Calculated properties

Within r²SCAN, AgRhF7 (space group Pnma, orthorhombic) (remark: without LO-TO splitting) is found to have a highest Γ-point phonon frequency of 714 cm⁻¹.

Within GGA-PBEsol, In2Ga2As3Sb (space group P3m1, trigonal) (ε_biax = -0.5% in the (0001) plane) (remark: without LO-TO splitting) is found to have a highest Γ-point phonon frequency of 245 cm⁻¹.

Fe7Co (space group Im-3m, cubic) was studied in r²SCAN (remark: without LO-TO splitting), where its highest Γ-point phonon frequency equals 313 cm⁻¹.

Within r²SCAN, LiO (dilithium peroxide) (space group P42/mnm, tetragonal) (+1.6% [100] uniaxial strain) (remark: without LO-TO splitting) is found to have a highest Γ-point phonon frequency of 875 cm⁻¹. As measured, unstrained LiO (P63/mmc) has a highest zone-centre phonon of 790 cm⁻¹ (powder, Raman).

GaAl3N3As (space group P3m1) was studied in GGA-PBEsol (remark: without LO-TO splitting), where its highest Γ-point phonon frequency equals 702 cm⁻¹.

C16 Zr2Ni (+2.25% [110] uniaxial strain) was studied in PET-OMat-S (machine-learned potential) (remark: without LO-TO splitting), where its highest Γ-point phonon frequency equals 206 cm⁻¹.

Within r²SCAN+U, Ba3Mn2RuO9 (space group R3m, rhombohedral) (remark: has imaginary modes; without LO-TO splitting) is found to have a highest Γ-point phonon frequency of 708 cm⁻¹.

Within GGA-PBEsol, BaAu2SiSe4 (space group I222, orthorhombic) (remark: without LO-TO splitting) is found to have a highest Γ-point phonon frequency of 403 cm⁻¹.

Within r²SCAN, KZrF5 (space group Immm, orthorhombic) (ε_biax = -0.5% in the (001) plane) (remark: without LO-TO splitting) is found to have a highest Γ-point phonon frequency of 598 cm⁻¹.

CdAl2 (space group Fm-3m, cubic) was studied in HSE (remark: without LO-TO splitting), where its highest Γ-point phonon frequency equals 209 cm⁻¹.

Within GGA-PBEsol, SrCa5Sb3At3 (space group Cm, monoclinic) (P = 6 GPa) (remark: without LO-TO splitting) is found to have a highest Γ-point phonon frequency of 229 cm⁻¹.

Within GGA-PBEsol, In2Te (space group Cmcm) (-2% biaxial strain in the (100) plane) (remark: without LO-TO splitting) is found to have a highest Γ-point phonon frequency of 122 cm⁻¹.

Within r²SCAN, PaAsSe (space group P4/nmm, tetragonal) (remark: doubtful; without LO-TO splitting) is found to have a highest Γ-point phonon frequency of 200 cm⁻¹.

Within r²SCAN+U+rVV10, Tl2MnF5·H2O (space group Cmcm, orthorhombic) (remark: without LO-TO splitting) is found to have a highest Γ-point phonon frequency of 3511 cm⁻¹.

Sn5Ge4Si (space group Imm2, orthorhombic) (sheared by +2.25% between the [001] and [100] axes) was studied in GGA-PBEsol (remark: without LO-TO splitting), where its highest Γ-point phonon frequency equals 330 cm⁻¹.

TaCu3 (space group P63/mmc, hexagonal) was studied in vdW-DF-cx (remark: without LO-TO splitting), where its highest Γ-point phonon frequency equals 245 cm⁻¹.

Within r²SCAN+U, FeTiSbO6 (space group P42nm, tetragonal) (remark: without LO-TO splitting) is found to have a highest Γ-point phonon frequency of 793 cm⁻¹.

BaCa2AgF8 (space group P-1, triclinic) was studied in r²SCAN (remark: without LO-TO splitting), where its highest Γ-point phonon frequency equals 438 cm⁻¹.

Within PET-OMat-S (machine-learned potential), Mg2Sc2Li (space group I4/mmm, tetragonal) (remark: without LO-TO splitting) is found to have a highest Γ-point phonon frequency of 383 cm⁻¹.

Within r²SCAN, GdO2 (space group C2/m, monoclinic) (remark: without LO-TO splitting) is found to have a highest Γ-point phonon frequency of 865 cm⁻¹.

Mg3Zn3SiO8 (space group C2/m, monoclinic) was studied in SevenNet-l3i5 (machine-learned potential) (remark: without LO-TO splitting), where its highest Γ-point phonon frequency equals 621 cm⁻¹.

Within r²SCAN+U, barbosalite (Fe3(PO4)2(OH)2) (remark: without LO-TO splitting) is found to have a highest Γ-point phonon frequency of 3471 cm⁻¹.

TiNb2Ru5Al2 (space group P4/mmm, tetragonal) was studied in GGA-PBEsol (remark: without LO-TO splitting), where its highest Γ-point phonon frequency equals 394 cm⁻¹.

Within PET-OMAD-S (machine-learned potential), RhAl3 (space group Pm-3n, cubic) (remark: without LO-TO splitting) is found to have a highest Γ-point phonon frequency of 562 cm⁻¹.